Simulation summary

Compound; Space group; Case; Functional; Cell volume per atom [Å^3/atom]; measured
YZn₅; P6/mmm; -; MACE-MPA-0 (machine-learned potential); 17.0; volume 17.00 Å³/atom (diffraction)
rock-salt YAs; -; -; r2SCAN meta-GGA; 24.7; volume 24.21 Å³/atom (diffraction)
RbCdSb; P6̄m2; -; HSEsol; 36.6; -
Ti₂RuAl; P3m1; -; r2SCAN meta-GGA; 15.7; -
Zr3TiN4; Cmmm; -; DFT (PBE); 11.6; -
BaBiO(BO₃); P2₁/m; -; r2SCAN meta-GGA; 17.1; -
HfTaCN; P3m1; -; DFT (PBEsol); 11.2; -
HgZnCr₂O₈; C2/m; -; r2SCAN+rVV10; 13.1; -
Li4IBr3; Pm-3m; -; PET-OMAD-S (machine-learned potential); 21.5; -
NaCuTe; Pnma; -; r2SCAN meta-GGA; 21.8; NaCuTe (P4/nmm): volume 22.73 Å³/atom (diffraction)
HfICl; C2/m; -; r2SCAN+rVV10; 26.3; -
HgMgSeTe; Pmm2; -; DFT (PBE); 32.0; -
B2SeS2; Cm; -; r2SCAN+rVV10; 25.2; -
CsAsO₂; Ima2; -; r2SCAN+rVV10; 23.8; -
C₆H₆NBr₃; P2₁/m; -; r2SCAN+D4; 13.9; volume 14.00 Å³/atom (133 K, diffraction)
BAsO₃; Cc; -; r2SCAN meta-GGA; 12.9; -
Ca₄Se₃O; Pm3̄m; -; DFT (PBEsol); 23.0; -
AlB2-type MgB2; P6/mmm; -; PET-MAD-S 1.6 (machine-learned potential); 9.4; volume 9.68 Å³/atom (diffraction)
MgZnO2; P-6m2; -1% biaxial strain in the (0001) plane; optB88-vdW; 11.4; -
LuSbO₂S; P2/c; -; DFT (PBE); 19.5; -
Pd₂B; Pnnm; -; r2SCAN+rVV10; 12.6; volume 12.47 Å³/atom (diffraction)
Li₈S₃O; Pm3̄m; -; PET-OMAD-S (machine-learned potential); 13.1; -
Li5NdB16O28; P1; -; r2SCAN meta-GGA; 9.7; -
Ba₃IrSi₃N₃; P6₃/m; -; r2SCAN meta-GGA; 28.0; -